First-principles data

## CuCdAlTe3 (I-42d, #122)
HSE06 hybrid DFT results
calculated band gap: 1.89 eV

## SrGaO(BO3) (Pccn, #56)
HSE06 hybrid DFT results
calculated band gap: 5.73 eV

## SnPb2SSeTe (Amm2, #38)
r2SCAN+SOC results
remark: doubtful: the gap is so narrow that the bands may be crossed or inverted
calculated band gap: 0.02 eV

## Ni2S (Cmcm)
vdW-DF2 results
calculated band gap: 0.00 eV

## InAl5P6 (C222, #21), -1.5% (001) biaxial strain
HSE06@PBE results
calculated band gap: 2.19 eV

## SrCeN2 (R-3m)
HSE06 hybrid DFT results
calculated band gap: 2.12 eV

## SrRu2O6 (P-31m)
SOGGA11 results
calculated band gap: 0.00 eV
expt.: band gap = 0.4 eV (single crystal, 10 K, Ru L3 RIXS)

## SrV3O7 (Pnma, #62)
HSE06 hybrid DFT results
calculated band gap: 3.75 eV

## Bi2ZnF8 (C2/m, #12)
HSE06 hybrid DFT results
calculated band gap: 6.19 eV

## PtCuBe2 (Fm-3m, #225)
MS2 results
calculated band gap: 0.00 eV

## CrB-type manganese monoboride, -0.8% (010) biaxial strain
vdW-DF2 results
calculated band gap: 0.00 eV
expt.: unstrained MnB (Pnma): band gap = 0 eV (a metal, no gap)

## B-type thulium disilicate
HSE06 hybrid DFT results
remark: 4f levels left out
calculated band gap: 6.49 eV

## ScAuGa (P-6m2, #187)
r2SCAN meta-GGA results
calculated band gap: 0.00 eV

## Li14Mg4Cd2ZnSi7Te28 (Cm, #8)
r2SCAN meta-GGA results
calculated band gap: 1.67 eV

## Zr5Si4 (R-3m, #166), +2.25% biaxial (0001) strain at constant perpendicular cell length
WC results
calculated band gap: 0.00 eV

## YSc2InN4 (I4/mmm, #139)
evGW0@r2SCAN results
remark: doubtful: the k-points may have missed a band edge, or a crossing of bands
calculated band gap: 1.77 eV

## C7H8Cl2O4 (C2, #5)
HSE06 hybrid DFT results
calculated band gap: 5.31 eV

## MgHfPt6 (P4/mmm, #123)
r2SCAN meta-GGA results
calculated band gap: 0.00 eV

## AgGaAl4 (P21/m, #11)
r2SCAN meta-GGA results
calculated band gap: 0.00 eV

## Mn2Pd3Cu2 (C2/m, #12)
r2SCAN meta-GGA results
calculated band gap: 0.00 eV

## BiAsTeSe2 (R3m)
r2SCAN+rVV10 results
calculated band gap: 0.47 eV

## PbHoCuSe3 (Pnma, #62)
HSE06 hybrid DFT results
remark: 4f levels left out
calculated band gap: 2.05 eV

## Li2CaHfCl8 (P-1)
HSE06 hybrid DFT results
calculated band gap: 4.94 eV

## LaSnN (P4/nmm, #129), lattice parameters set to LaSnO values
MS2 results
calculated band gap: 0.00 eV